Computed values

Al₂BP₂As (space group P3m1, no. 156), ε_biax = +1% in the (0001) plane by B3LYP -> calculated band gap 2.48 eV
TbZn (space group Pm-3m), (100) surface, ending in Tb over Zn by DFT (r2SCAN) -> work function 3.20 eV
Ba₂Pt₆GaSn (space group C2/m, no. 12) by DFT (r2SCAN) -> mean interband ε2 from 800 to 2500 nm 29
zircon-type hafnium orthosilicate, B-on-Si substitution complexed with a B-on-Si substitution (BSi–BSi) by DFT (r2SCAN) -> metastable transition level above valence band (-1/-2) 0.85 eV
Cu(100)/CdP₂(100) interface by r²SCAN+rVV10 -> shortest distance across 2.24 Å, interface dipole 0.637 eV
AgScSe₂(101̄0)/YOF(0001) by r²SCAN+rVV10 with HSE06 band edges -> valence offset (film less substrate) 3.79 eV, conduction offset (film less substrate) -1.52 eV
ZnBeTe₂ (space group Pna2₁, no. 33) by r²SCAN+rVV10 -> quadrupole coupling size (Be) 0.025 MHz, highest NQR line (Be) 0.013 MHz
Rb₂Na(CO₃)₂ (space group R3̄m, no. 166) by hybrid DFT (HSE06) -> calculated gap of one spin 7.23 eV
Ba2Mg12Si7 (space group P-3) by DFT (r2SCAN) -> energy above hull 15 meV/atom, cohesive energy 3.00 eV/atom, density 2.72 g/cm³
AlN (space group P42/mnm), Mg on Al's site by r²SCAN with HSE06 band edges (remark: further charges may be stable) -> unpaired electrons (charge 0) 1, unpaired electrons (charge -1) 0.00
CdHgTe₂ (space group P4/mmm, no. 123) by DFT-LDA -> elastic constant C13 33.24 GPa, elastic constant C33 135.2 GPa, elastic constant C44 16.34 GPa, Poisson's ratio (Hill average) 0.325, longitudinal speed of sound in a polycrystal 3.395 km/s, transverse speed of sound in a polycrystal 1.728 km/s
V₁₂MoRu₃ (space group P4/mmm, no. 123) by DFT (r2SCAN) -> interband ε2 (3 eV) 28, interband ε2 (5 eV) 12
Ni₃Pt (space group I4/mmm, no. 139) by DFT (r2SCAN) -> thermal expansion at 300 K (a) 10.8 ppm/K, thermal expansion at 300 K (b) 10.8 ppm/K, thermal expansion at 300 K (c) 11.9 ppm/K
zinc-blende ZnSe by r²SCAN+rVV10 -> shear modulus 30 GPa, Young's modulus 78 GPa [observed: shear modulus = 29.1 GPa, Young's modulus = 70.3 GPa (polycrystal, CVD)]
Fe₃PtAl₃Si (space group R3, no. 146) by DFT (r2SCAN) -> density 7.56 g/cm³, energy above competing phases 137 meV/atom, cohesive energy 4.78 eV/atom, states at Fermi level 0.40 per eV per atom
BaCo₂(PO₄)₂ (space group R3̄, no. 148), (011̄2) slab, O termination above Co, from the bulk band edges by hybrid DFT (HSE06) -> surface ionization energy 6.53 eV
LaFeNi (space group Imma, no. 74) by DFT (r2SCAN) -> formation energy 0.00 eV per atom
SnF3 (space group P42/mcm) by DFT (r2SCAN) -> electrons per atom (filled shells, Sn 5s) 1.2, band centre from the valence band top (filled shells, Sn 5s) -4.00 eV, electrons per atom (filled shells, Sn 5p) 0.6, band centre from the valence band top (filled shells, Sn 5p) -5.02 eV, electrons per atom (filled shells, F 2p) 5.6, band centre from the valence band top (filled shells, F 2p) -3.81 eV
ZnMnScS₄ (space group Imma, no. 74), T/K = 300 by DFT (r2SCAN) (remark: metallic, and in good metals electrons carry most of the heat; the lattice part leaves out scattering by electrons, so may be too high) -> lattice thermal conductivity (a) 5.9 W/(m K), lattice thermal conductivity (b) 5.2 W/(m K), lattice thermal conductivity (c) 5.2 W/(m K)
lithium scandium pyrophosphate (space group P2₁, no. 4), electrons as charge carriers by HSE06 with spin–orbit coupling -> highest power factor over relaxation time (300 K) 5.5 ×10¹⁰ W/(m K² s), highest power factor over relaxation time (600 K) 6.6 ×10¹⁰ W/(m K² s), highest power factor over relaxation time (900 K) 6.0 ×10¹⁰ W/(m K² s)
AgCr2Te4 (space group Fd-3m) by r²SCAN+rVV10 -> highest phonon frequency 243 cm-1, mean phonon frequency 135 cm-1, Debye temperature of the mean phonon frequency 258 K, widest phonon gap 42 cm-1, zero point energy 25.0 meV/atom, isochoric specific heat at 298 K 0.232 J/(g K)
Mo₂IrB₂ (space group Pnnm, no. 58) by DFT (r2SCAN) -> states at the Fermi level 0.47 per eV per atom
zinc-blende aluminum arsenide (space group F4̄3m, no. 216), Al vacancy complexed with a Si-on-Al substitution (VAl–SiAl) by hybrid DFT (HSE06) (remark: Si_Al–v_Al can rearrange into a lower defect; another spin is within 0.1 eV) -> net spin moment (charge +1) 1 μB, net spin moment (charge 0) 2 μB
CsErCdTe₃ (space group Cmcm, no. 63) by r²SCAN+rVV10 -> electron mass (along a) 0.21 m_e, electron mass (along c) 1.2 m_e, electron mass (along b) 3.2 m_e
MgZn₃S₄ (space group Pm, no. 6), (001) slab, MgS termination above ZnS, from the bulk band edges by DFT (r2SCAN) -> surface electron affinity 3.03 eV
Ba₂AgO₂F (space group R3̄m, no. 166) by DFT (r2SCAN) -> electrons per atom (filled shells, F 2p) 5.8, band centre from the valence band top (filled shells, F 2p) -3.91 eV
BaOsH9 (space group P63/mmc) by DFT (r2SCAN) -> calculated band gap with spin-orbit coupling 0.00 eV
Rb₂Ga₂SeTe₃ (space group C2, no. 5) by r²SCAN+D3(BJ)+SOC -> volume 35.1 Å³ per atom
itsiite (Ba₂CaSi₄B₂O₁₄), T/K = 300 by DFT (r2SCAN) -> median speed (heat carriers) 2.5 km/s
monolayer MoSe2 on Ir(110) by r²SCAN+rVV10 -> unrelaxed work of separation 1.481 J/m², spacing 2.327 Å, work function of the contact 4.964 eV
TlNpVO₆ (space group C2, no. 5) by r²SCAN+U -> magnetisation 0.071 T
HfZr₇O₁₂S₄ (space group P2₁, no. 4) by DFT (r2SCAN) -> shear modulus 89 GPa, Young's modulus 226 GPa